We ran G0W0@HSE06 on double perovskite Ba2NiWO6 and found that its smallest same-spin direct gap from G0W0 on top of HSE06 is 5.03 eV, its splitting between majority- and minority-spin conduction band edges in HSE06-based G0W0 is 0.00 eV, its E_g (G0W0/HSE06) is 5.01 eV and its valence band edge spin splitting (HSE06+G0W0) is 0.00 eV. Measurements on it find a band gap of 3.2 eV (powder, UV-visible diffuse reflectance).